Calculated properties

crystal; symmetry; system; method; remark; result; experimental value
trigonal BiSnTe; P-3m1, #164; -; r2SCAN+rVV10; -; mean absorption of a small sphere in water from 400 to 700 nm 11.2 μm² per μm³; -
monoclinic CuTcBr6; C2/m, #12; -; r2SCAN+rVV10; -; calculated band gap 0.32 eV; -
rhombohedral TiTaC2; R-3m, #166; -; PBEsol+SOC; -; "superconducting gap 0.32 meV; gap spread 36 %; London penetration depth 39 nm; coherence length 320 nm; Sommerfeld coefficient with phonon enhancement 4.1 mJ/(K² mol of formula units); states of both spins at Fermi level 0.30 per eV per atom"; -
CuSiO3; Pmma; +0.5% biaxial strain in the (001) plane; HSE06+D3(BJ); not the ground state; volume 11.2 Å³/atom; unstrained CuSiO3 (R-3): volume 15.50 Å³/atom (diffraction)
monoclinic calcium magnesium tungstate; P2_1/c, #14; -; GW (G₀W₀@r2SCAN); -; calculated band gap 5.49 eV; -
orthorhombic Cu8Ge2As; Immm, #71; -; r2SCAN meta-GGA; -; "plasma frequency 5.80 eV; rms Fermi velocity 8.11 ×10⁵ m/s; resistivity times mean free path 12.4 ×10⁻¹⁶ Ω m²; lowest plasma frequency 5.03 eV; highest plasma frequency 6.35 eV; resistivity times mean free path along best axis 10.5 ×10⁻¹⁶ Ω m²"; -
orthorhombic AgTaO2(SeO3); Pbcm, #57; -; r2SCAN meta-GGA; -; "nearest neighbours (Se–O) 1.67 Å; nearest neighbours (Ta–O) 1.88 Å; nearest neighbours (Ag–O) 2.29 Å"; -
monoclinic C8H16CuF6N4O4; C2/c, #15; -; r2SCAN+rVV10; -; "field gradient Vzz (Cu) -6.39 ×10²¹ V/m²; field gradient's asymmetry (Cu) 0.17; quadrupole coupling size (Cu) 34.0 MHz; highest NQR line (Cu) 17.1 MHz"; -
hexagonal disodium peroxide; P-62m, #189; -; rev-vdW-DF2; -; formation energy -1.19 eV/atom; formation enthalpy -504.6 kJ/mol, or -1.307 eV/atom (298 K)
triclinic HfSnPtSe5S; P1, #1; -; r2SCAN+rVV10; -; volume 24.7 Å³/atom; -
rock-salt MgSe; Fm-3m; at 2 GPa; TPSS; -; volume 20.1 Å³/atom; -
Sr2PdSi; Amm2; -; r2SCAN meta-GGA; -; "absorption of a small sphere in water (400 to 700 nm) 25 μm²/μm³; absorption of a small sphere in water (700 to 1350 nm) 4.7 μm²/μm³"; -